PBE predicts that BaLaScO4 [Aem2, No. 39] has a volumetric mass density of 5.80 g/cm^3, a decomposition energy (negative if stable) of 27 meV per atom and an E_coh of 6.48 eV atom⁻¹.
r2SCAN predicts that Cu: the Cu(111) surface with 3 O and 3 H added, structure 906ac7 has a ΔE vs. initial structure of -0.33 eV.
HSE06 gives BaO4H2 [Pccn] a calculated smallest valence-to-conduction band separation at the same k-point of 5.47 eV.
PBE predicts that D022 TaNi3 has a N(E) within ~0.2 eV of EF of 0.389 states/eV per atom and an average band velocity magnitude at EF of 4.252 10⁵ m/s.
PET-OMat-S (machine-learned potential) gives orthorhombic FeSe2 (+2% axial strain in the [001] direction) an orientation-averaged phonon thermal conductivity at 300 K of 24.41 W/(m K) and an average κL at 300 K (isotopically pure) of 29.12 W/(m K). In the lab, unstrained FeSe2 (Pnnm) shows a thermal conductivity of 7.96 W/(m K) (polycrystal, 99.7% dense, 300 K, less the electrons' part, laser flash).
r2SCAN gives La4Cu3RuO12 [P-1, No. 2] a calculated band gap of 0.00 eV.
r2SCAN+rVV10 predicts that Li4MnO4F [I-4, No. 82] has a volumetric mass density of 2.72 g/cm^3, a decomposition energy (negative if stable) of 39 meV per atom and an E_coh of 4.52 eV atom⁻¹.
rSCAN gives AlBNP [P3m1, No. 156] (+1% strain along the [11-20] axis, no transverse cell relaxation) (remark: doubtful) a conduction-band effective mass of 0.43 m0.